r2SCAN run on Nb5Ag (space group Cmmm, no. 65) finished: plasma frequency ω_p = 4.97 eV, RMS Fermi velocity = 4.38 ×10⁵ m/s, product of electrical resistivity ρ and carrier mean free path λ = 9.31 ×10⁻¹⁶ Ω m², ω_p,min = 4.65 eV, maximum plasma frequency = 5.29 eV, ρ_0λ along the best axis = 8.28 ×10⁻¹⁶ Ω m²
r2SCAN run on Pd (space group Fm-3m, no. 225) finished: plasma frequency ω_p = 7.51 eV, RMS Fermi velocity = 4.83 ×10⁵ m/s, product of electrical resistivity ρ and carrier mean free path λ = 5.36 ×10⁻¹⁶ Ω m², transport spin polarisation = -20 %; vs measured: plasma energy 5.46 eV (Drude fit by eye to infrared optical constants)
r2SCAN run on Ba2Au3GaSn4 (space group P-4m2) finished: plasma frequency ω_p = 4.12 eV, RMS Fermi velocity = 6.43 ×10⁵ m/s, product of electrical resistivity ρ and carrier mean free path λ = 20.1 ×10⁻¹⁶ Ω m², ω_p,min = 2.54 eV, maximum plasma frequency = 4.71 eV, ρ_0λ along the best axis = 15.6 ×10⁻¹⁶ Ω m²
r2SCAN+rVV10 run on Ag2RhBr6 (space group P-31m) finished: plasma frequency ω_p = 1.44 eV, RMS Fermi velocity = 1.59 ×10⁵ m/s, product of electrical resistivity ρ and carrier mean free path λ = 40.8 ×10⁻¹⁶ Ω m², ω_p,min = 1.40 eV, maximum plasma frequency = 1.50 eV, ρ_0λ along the best axis = 36.4 ×10⁻¹⁶ Ω m²
r2SCAN run on Y8Cu (space group P-62m) finished: plasma frequency ω_p = 1.58 eV, RMS Fermi velocity = 2.71 ×10⁵ m/s, product of electrical resistivity ρ and carrier mean free path λ = 59.9 ×10⁻¹⁶ Ω m², ω_p,min = 1.20 eV, maximum plasma frequency = 2.14 eV, ρ_0λ along the best axis = 34.6 ×10⁻¹⁶ Ω m²
r2SCAN run on La6CoIn2C (space group R-3) finished: plasma frequency ω_p = 2.27 eV, RMS Fermi velocity = 2.80 ×10⁵ m/s, product of electrical resistivity ρ and carrier mean free path λ = 28.3 ×10⁻¹⁶ Ω m², ω_p,min = 2.16 eV, maximum plasma frequency = 2.32 eV, ρ_0λ along the best axis = 27.6 ×10⁻¹⁶ Ω m²
r2SCAN run on Y2CoAl3 (space group P63/mmc, no. 194) finished: plasma frequency ω_p = 2.32 eV, RMS Fermi velocity = 2.73 ×10⁵ m/s, product of electrical resistivity ρ and carrier mean free path λ = 27.4 ×10⁻¹⁶ Ω m², ω_p,min = 1.83 eV, maximum plasma frequency = 2.53 eV, ρ_0λ along the best axis = 23.7 ×10⁻¹⁶ Ω m²
r2SCAN run on Mn4Zn2CN (space group P-3m1) finished: plasma frequency ω_p = 2.75 eV, RMS Fermi velocity = 2.45 ×10⁵ m/s, product of electrical resistivity ρ and carrier mean free path λ = 17.7 ×10⁻¹⁶ Ω m², ω_p,min = 1.57 eV, maximum plasma frequency = 3.19 eV, ρ_0λ along the best axis = 13.7 ×10⁻¹⁶ Ω m²
r2SCAN run on Mg2TaAl5 (space group I4/mmm, no. 139) finished: plasma frequency ω_p = 4.68 eV, RMS Fermi velocity = 5.96 ×10⁵ m/s, product of electrical resistivity ρ and carrier mean free path λ = 14.9 ×10⁻¹⁶ Ω m², ω_p,min = 3.47 eV, maximum plasma frequency = 5.19 eV, ρ_0λ along the best axis = 12.1 ×10⁻¹⁶ Ω m²
r2SCAN run on LaAgAu (space group P-6m2, no. 187) finished: plasma frequency ω_p = 4.80 eV, RMS Fermi velocity = 5.51 ×10⁵ m/s, product of electrical resistivity ρ and carrier mean free path λ = 12.8 ×10⁻¹⁶ Ω m², ω_p,min = 4.01 eV, maximum plasma frequency = 5.15 eV, ρ_0λ along the best axis = 11.2 ×10⁻¹⁶ Ω m²
r2SCAN run on IrPtZn2 (space group P4/mmm, no. 123) finished: plasma frequency ω_p = 6.15 eV, RMS Fermi velocity = 9.37 ×10⁵ m/s, product of electrical resistivity ρ and carrier mean free path λ = 12.7 ×10⁻¹⁶ Ω m², ω_p,min = 5.78 eV, maximum plasma frequency = 6.33 eV, ρ_0λ along the best axis = 11.9 ×10⁻¹⁶ Ω m²
r2SCAN run on ScZnSi (space group Pnma, no. 62) finished: plasma frequency ω_p = 3.14 eV, RMS Fermi velocity = 3.29 ×10⁵ m/s, product of electrical resistivity ρ and carrier mean free path λ = 18.2 ×10⁻¹⁶ Ω m², ω_p,min = 2.90 eV, maximum plasma frequency = 3.28 eV, ρ_0λ along the best axis = 16.6 ×10⁻¹⁶ Ω m²
r2SCAN run on ScPdGa4 (space group Cmcm, no. 63) finished: plasma frequency ω_p = 4.29 eV, RMS Fermi velocity = 6.83 ×10⁵ m/s, product of electrical resistivity ρ and carrier mean free path λ = 19.2 ×10⁻¹⁶ Ω m², ω_p,min = 3.28 eV, maximum plasma frequency = 5.39 eV, ρ_0λ along the best axis = 12.3 ×10⁻¹⁶ Ω m²
r2SCAN run on Zr4FeCoP2 (space group Pm, no. 6) finished: plasma frequency ω_p = 2.36 eV, RMS Fermi velocity = 2.62 ×10⁵ m/s, product of electrical resistivity ρ and carrier mean free path λ = 24.9 ×10⁻¹⁶ Ω m², ω_p,min = 1.56 eV, maximum plasma frequency = 3.14 eV, ρ_0λ along the best axis = 15.2 ×10⁻¹⁶ Ω m²
r2SCAN run on Fe2Al (space group Cmcm, no. 63) finished: plasma frequency ω_p = 5.17 eV, RMS Fermi velocity = 5.33 ×10⁵ m/s, product of electrical resistivity ρ and carrier mean free path λ = 11.7 ×10⁻¹⁶ Ω m², ω_p,min = 4.88 eV, maximum plasma frequency = 5.53 eV, ρ_0λ along the best axis = 11.7 ×10⁻¹⁶ Ω m²
r2SCAN run on Nb2Ru5ZnB2 (space group P4/mbm) finished: plasma frequency ω_p = 3.73 eV, RMS Fermi velocity = 3.80 ×10⁵ m/s, product of electrical resistivity ρ and carrier mean free path λ = 14.6 ×10⁻¹⁶ Ω m², ω_p,min = 2.40 eV, maximum plasma frequency = 5.50 eV, ρ_0λ along the best axis = 7.16 ×10⁻¹⁶ Ω m²
r2SCAN run on Ni12CuB5 (space group Immm, no. 71) finished: plasma frequency ω_p = 2.65 eV, RMS Fermi velocity = 2.26 ×10⁵ m/s, product of electrical resistivity ρ and carrier mean free path λ = 16.8 ×10⁻¹⁶ Ω m², ω_p,min = 2.29 eV, maximum plasma frequency = 3.03 eV, ρ_0λ along the best axis = 13.2 ×10⁻¹⁶ Ω m²
r2SCAN run on orthorhombic CoSe2 finished: plasma frequency ω_p = 3.01 eV, RMS Fermi velocity = 4.56 ×10⁵ m/s, product of electrical resistivity ρ and carrier mean free path λ = 26.8 ×10⁻¹⁶ Ω m², ω_p,min = 2.63 eV, maximum plasma frequency = 3.22 eV, ρ_0λ along the best axis = 22.6 ×10⁻¹⁶ Ω m²
r2SCAN+rVV10 run on Ba2Cu (space group C2/m, no. 12) finished: plasma frequency ω_p = 2.18 eV, RMS Fermi velocity = 2.86 ×10⁵ m/s, ω_p,min = 1.77 eV, maximum plasma frequency = 2.67 eV
r2SCAN+rVV10 run on BaLaPdSe3 (space group Cmcm, no. 63) finished: plasma frequency ω_p = 1.77 eV, RMS Fermi velocity = 2.16 ×10⁵ m/s, product of electrical resistivity ρ and carrier mean free path λ = 36.0 ×10⁻¹⁶ Ω m², ω_p,min = 1.22 eV, maximum plasma frequency = 2.50 eV, ρ_0λ along the best axis = 19.1 ×10⁻¹⁶ Ω m²
r2SCAN run on Ta2Nb5Pt (space group I4/mmm, no. 139) finished: plasma frequency ω_p = 5.19 eV, RMS Fermi velocity = 5.12 ×10⁵ m/s, product of electrical resistivity ρ and carrier mean free path λ = 10.3 ×10⁻¹⁶ Ω m², ω_p,min = 4.29 eV, maximum plasma frequency = 5.58 eV, ρ_0λ along the best axis = 8.69 ×10⁻¹⁶ Ω m²
r2SCAN run on Ba2RhPt3Sb4 (space group P-4m2, no. 115) finished: plasma frequency ω_p = 4.04 eV, RMS Fermi velocity = 5.06 ×10⁵ m/s, product of electrical resistivity ρ and carrier mean free path λ = 16.6 ×10⁻¹⁶ Ω m², ω_p,min = 1.96 eV, maximum plasma frequency = 4.75 eV, ρ_0λ along the best axis = 12.0 ×10⁻¹⁶ Ω m²
r2SCAN run on Ag4S2F (space group Cmcm, no. 63) finished: plasma frequency ω_p = 2.84 eV, RMS Fermi velocity = 4.93 ×10⁵ m/s, product of electrical resistivity ρ and carrier mean free path λ = 32.0 ×10⁻¹⁶ Ω m², ω_p,min = 0.66 eV, maximum plasma frequency = 4.75 eV, ρ_0λ along the best axis = 11.6 ×10⁻¹⁶ Ω m²
r2SCAN run on Ni3In (space group Pmmn, no. 59) finished: plasma frequency ω_p = 2.95 eV, RMS Fermi velocity = 2.17 ×10⁵ m/s, product of electrical resistivity ρ and carrier mean free path λ = 13.7 ×10⁻¹⁶ Ω m², ω_p,min = 2.62 eV, maximum plasma frequency = 3.23 eV, ρ_0λ along the best axis = 12.4 ×10⁻¹⁶ Ω m²